{"compound": "hexagonal tantalum diboride (TaB2)", "method": "GGA-PBEsol", "mean linear thermal expansivity at 300 K [ppm/°C]": 6.333, "Grüneisen γ(300 K)": 1.981, "C_p at 300 K [J/(mol K)]": 50.58, "entropy at 298.15 K [J/(mol K)]": 48.39, "lab value": "linear thermal expansion coefficient 8.5 10⁻⁶/K, heat capacity 48.12 J/(mol K) (298.15 K), standard entropy 44.4 J/(mol K) (298 K)"}
{"compound": "cubic Mg1 Rh1 Y2", "space_group": "Fm-3m", "method": "a learned potential, quasi-harmonic to first order, at constant pressure, on a structure that the potential relaxed and DFT didn't", "C_p at 300 K (MLIP) [J/(mol K)]": 97.2}
{"compound": "trigonal As1 Ga3 P2", "space_group": "P3m1", "method": "PET-OMAD-S (machine-learned potential)", "entropy at 298.15 K [J/(mol K)]": 175.74}
{"compound": "cubic lead chloride (PbCl2)", "space_group": "Fm-3m", "method": "r²SCAN, harmonic", "upper edge divided by lower edge of the lowest-frequency gap in the r2SCAN phonon spectrum (set to 1 without a gap)": 1, "zero-point energy (r2SCAN) [meV/atom]": 19.5, "phonon entropy at 298 K calculated with r2SCAN [J/(mol K)]": 139.8, "lab value": "PbCl2 (Pnma): standard entropy 32.5 cal/(mol K) (single crystal, 298 K, emf cell measurements)"}
{"compound": "Re3C", "space_group": "P63/mmc", "method": "a learned potential, quasi-harmonic to first order, at constant pressure, on a structure that the potential relaxed and DFT didn't", "C_p at 300 K (MLIP) [J/(mol K)]": 86.0}
{"compound": "hexagonal Ag3 Ca3 P1 Sb2", "space_group": "P-62m", "method": "PBEsol, quasi-harmonic to first order, at constant pressure", "C_p at 300 K (PBEsol) [J/(mol K)]": 223.2}
{"compound": "tetragonal Co2 Si2 Zr1", "space_group": "I4/mmm", "method": "PET-OMAD-S (machine-learned potential)", "minimum optical phonon frequency ω_min at the Γ point (imaginary modes negative) [1/cm]": 171.1, "mean linear thermal expansivity at 300 K [ppm/°C]": 8.536, "Grüneisen γ(300 K)": 1.738, "C_p at 300 K [J/(mol K)]": 107.45, "entropy at 298.15 K [J/(mol K)]": 113.65}
{"compound": "orthorhombic Ca1 P2 Pd2", "space_group": "Fmmm", "method": "PET-OMAD-S (machine-learned potential)", "mean linear thermal expansivity at 300 K [ppm/°C]": 14.75, "Grüneisen γ(300 K)": 2.236, "C_p at 300 K [J/(mol K)]": 118.10, "entropy at 298.15 K [J/(mol K)]": 156.25}
{"compound": "O3-NaScO2", "space_group": "R-3m", "method": "GGA-PBEsol", "entropy at 298.15 K [J/(mol K)]": 72.80}
{"compound": "rhombohedral Co1 Cu1 Gd2 O6", "space_group": "R-3", "method": "PBEsol, harmonic, at constant volume", "harmonic lattice specific heat at 298 K computed with the PBEsol functional [J/(mol K)]": 202}
{"compound": "rock-salt ScSb", "space_group": "Fm-3m", "method": "GGA-PBEsol", "mean linear thermal expansivity at 300 K [ppm/°C]": 11.02, "Grüneisen γ(300 K)": 1.474, "C_p at 300 K [J/(mol K)]": 48.38, "entropy at 298.15 K [J/(mol K)]": 71.26}
{"compound": "B11 TiAg", "space_group": "P4/nmm", "method": "PET-OMAD-S (machine-learned potential)", "minimum optical phonon frequency ω_min at the Γ point (imaginary modes negative) [1/cm]": 92.03, "mean linear thermal expansivity at 300 K [ppm/°C]": 13.88, "Grüneisen γ(300 K)": 1.950, "C_p at 300 K [J/(mol K)]": 48.28, "entropy at 298.15 K [J/(mol K)]": 68.68}
{"compound": "orthorhombic Pb1 Y1", "space_group": "Cmcm", "method": "r²SCAN, harmonic", "upper edge divided by lower edge of the lowest-frequency gap in the r2SCAN phonon spectrum (set to 1 without a gap)": 1.17, "zero-point energy (r2SCAN) [meV/atom]": 18.8, "phonon entropy at 298 K calculated with r2SCAN [J/(mol K)]": 91.0}
{"compound": "cubic Ga7 Pt3", "space_group": "Im-3m", "method": "PBEsol, quasi-harmonic to first order, at constant pressure, with the electrons' part, if any", "C_p at 300 K (PBEsol) [J/(mol K)]": 246}
{"compound": "tetragonal Ca1 H2 Pd1", "space_group": "P4/mmm", "method": "PBEsol, quasi-harmonic to first order, at constant pressure", "C_p at 300 K (PBEsol) [J/(mol K)]": 66.0}
{"compound": "tetragonal Ba1 Mo2 O8 Sr1", "space_group": "I-4", "method": "GGA-PBEsol", "average high-frequency dielectric constant": 3.715, "mean linear thermal expansivity at 300 K [ppm/°C]": 12.97, "Grüneisen γ(300 K)": 1.243, "C_p at 300 K [J/(mol K)]": 235.3, "entropy at 298.15 K [J/(mol K)]": 288.6, "long-wavelength refractive index n_∞ averaged over polarisation directions": 1.927}
{"compound": "Cd4SeTe3", "space_group": "P-4m2", "method": "PET-OMAD-S (machine-learned potential)", "minimum optical phonon frequency ω_min at the Γ point (imaginary modes negative) [1/cm]": 31.95, "mean linear thermal expansivity at 300 K [ppm/°C]": 7.244, "Grüneisen γ(300 K)": 0.741, "C_p at 300 K [J/(mol K)]": 195.28, "entropy at 298.15 K [J/(mol K)]": 372.72}
{"compound": "fluorite CdF2", "space_group": "Fm-3m", "system": "at 5 GPa", "method": "GGA-PBEsol", "minimum optical phonon frequency ω_min at the Γ point (imaginary modes negative) [1/cm]": 251.1, "mean linear thermal expansivity at 300 K [ppm/°C]": 13.40, "Grüneisen γ(300 K)": 1.852, "C_p at 300 K [J/(mol K)]": 67.50, "entropy at 298.15 K [J/(mol K)]": 77.94, "lab value": "CdF2 (Fm-3m) at ambient pressure: Grüneisen parameter 2.45, standard entropy 77.4 J/(mol K) (single crystal, 298 K); CdF2 (fluorite, Fm-3m) at ambient pressure: linear thermal expansion coefficient 22 10⁻⁶/K (single crystal, 295 K), heat capacity 66.99 J/(mol K) (295 K)"}
{"compound": "2H-silicon carbide (SiC)", "method": "PET-OMAD-S (machine-learned potential)", "minimum optical phonon frequency ω_min at the Γ point (imaginary modes negative) [1/cm]": 256.7, "mean linear thermal expansivity at 300 K [ppm/°C]": 2.493, "in-plane (⊥ c) coefficient of linear thermal expansion at 300 K [ppm/°C]": 1.629, "c-axis coefficient of thermal expansion (CTE) at 300 K [ppm/°C]": 4.222, "Grüneisen γ(300 K)": 0.727, "C_p at 300 K [J/(mol K)]": 27.30, "lab value": "SiC (6H, P63mc): linear thermal expansion coefficient 4.5 10⁻⁶/K (in the basal plane, 300 to 1350 K); SiC (phase not stated): Grüneisen parameter 0.76 (300 K); SiC (α, P63mc): linear thermal expansion coefficient 4.5 10⁻⁶/K (298 to 1273 K, porous ceramic), heat capacity 27 J/(mol K) (pressureless-sintered dense commercial ceramic); SiC (α, hexagonal, P63mc): linear thermal expansion coefficient 4.8 10⁻⁶/K (single crystal, along c, 293 to 1073 K)"}
{"compound": "rock salt sodium bromide (NaBr)", "space_group": "Fm-3m", "method": "PET-OMAD-S (machine-learned potential)", "mean linear thermal expansivity at 300 K [ppm/°C]": 40.63, "Grüneisen γ(300 K)": 1.656, "C_p at 300 K [J/(mol K)]": 51.54, "entropy at 298.15 K [J/(mol K)]": 86.72, "lab value": "linear thermal expansion coefficient 42 10⁻⁶/K (rocksalt, 293 K), Grüneisen parameter 1.672 (rock salt, 300 K), heat capacity 51.4 J/(mol K) (298.15 K, evaluated compilation), standard entropy 86.82 J/(mol K) (B1, 298 K)"}
{"compound": "orthorhombic Ba1 F1 O3 V1", "space_group": "Pnma", "method": "r²SCAN, harmonic, at constant volume", "harmonic heat capacity C_V at 298 K (r2SCAN) [J/(mol K)]": 118.2}
{"compound": "cubic Os2 W1 Zn1", "space_group": "Fm-3m", "system": "element: Zn", "method": "PBEsol, harmonic, at constant volume", "harmonic lattice specific heat at 298 K computed with the PBEsol functional [J/(mol K)]": 94.8}
{"compound": "matlockite-type SrFBr", "space_group": "P4/nmm", "method": "GGA-PBEsol", "minimum optical phonon frequency ω_min at the Γ point (imaginary modes negative) [1/cm]": 90.96, "mean linear thermal expansivity at 300 K [ppm/°C]": 23.12, "Grüneisen γ(300 K)": 1.689, "C_p at 300 K [J/(mol K)]": 73.23, "entropy at 298.15 K [J/(mol K)]": 107.85}
{"compound": "trigonal As2 Ca1 Cd2", "space_group": "P-3m1", "method": "PET-OMAD-S (machine-learned potential)", "minimum optical phonon frequency ω_min at the Γ point (imaginary modes negative) [1/cm]": 64.54, "mean linear thermal expansivity at 300 K [ppm/°C]": 15.46, "in-plane (⊥ c) coefficient of linear thermal expansion at 300 K [ppm/°C]": 11.88, "c-axis coefficient of thermal expansion (CTE) at 300 K [ppm/°C]": 22.63, "Grüneisen γ(300 K)": 1.431, "C_p at 300 K [J/(mol K)]": 122.85}
{"compound": "galena (lead sulfide) (PbS)", "space_group": "Fm-3m", "method": "GGA-PBEsol", "mean linear thermal expansivity at 300 K [ppm/°C]": 18.43, "Grüneisen γ(300 K)": 2.136, "C_p at 300 K [J/(mol K)]": 50.00, "entropy at 298.15 K [J/(mol K)]": 88.46, "lab value": "linear thermal expansion coefficient 20 10⁻⁶/K (rock-salt, 300 K), Grüneisen parameter 1.94 (galena), heat capacity 49.6 J/(mol K) (galena, 273 K), standard entropy 91.2 J/(mol K) (298.15 K, evaluated compilation)"}
{"compound": "tetragonal Ga1 N3 Sc2", "space_group": "I4/mmm", "method": "PET-OMAD-S (machine-learned potential)", "entropy at 298.15 K [J/(mol K)]": 108.06}
{"compound": "cubic ordered Cd0.25Hg0.75S", "space_group": "P-43m", "method": "GGA-PBEsol", "mean linear thermal expansivity at 300 K [ppm/°C]": 2.972, "Grüneisen γ(300 K)": 0.352, "C_p at 300 K [J/(mol K)]": 46.82, "entropy at 298.15 K [J/(mol K)]": 83.66}
{"compound": "orthorhombic B2 C6 Sr1", "space_group": "Fmm2", "method": "PBEsol, quasi-harmonic to first order, at constant pressure, with the electrons' part, if any", "C_p at 300 K (PBEsol) [J/(mol K)]": 101.7}
{"compound": "tetragonal Br1 Cl1 Cs6 Te2", "space_group": "P4mm", "method": "a learned potential, harmonic, on a structure that the potential relaxed and DFT didn't", "upper-to-lower edge frequency ratio of the lowest phonon band gap (machine-learning potential, 1 if no gap)": 1, "zero-point vibrational energy (ZPVE) from a machine-learning interatomic potential [meV/atom]": 11.7, "vibrational contribution to the entropy at T = 298 K (ML potential) [J/(mol K)]": 573}
{"compound": "cubic H1 Mg1 Pd3", "space_group": "Pm-3m", "method": "PBEsol, quasi-harmonic to first order, at constant pressure, with the electrons' part, if any", "C_p at 300 K (PBEsol) [J/(mol K)]": 116.5}
{"compound": "orthorhombic Co1 Cs1 O2", "space_group": "Cmcm", "method": "harmonic phonons (r²SCAN+rVV10, with PBE+U's Born charges)", "upper edge divided by lower edge of the lowest-frequency gap in the r2SCAN phonon spectrum (set to 1 without a gap)": 1.13, "zero-point energy (r2SCAN) [meV/atom]": 55.7, "phonon entropy at 298 K calculated with r2SCAN [J/(mol K)]": 118.4, "harmonic heat capacity C_V at 298 K (r2SCAN) [J/(mol K)]": 79.6}
{"compound": "ecandrewsite (zinc metatitanate) (ZnTiO3)", "method": "GGA-PBEsol", "minimum optical phonon frequency ω_min at the Γ point (imaginary modes negative) [1/cm]": 138.4, "mean linear thermal expansivity at 300 K [ppm/°C]": 9.144, "Grüneisen γ(300 K)": 1.632, "C_p at 300 K [J/(mol K)]": 97.70, "entropy at 298.15 K [J/(mol K)]": 93.05, "lab value": "standard entropy 95 J/(mol K) (298 K)"}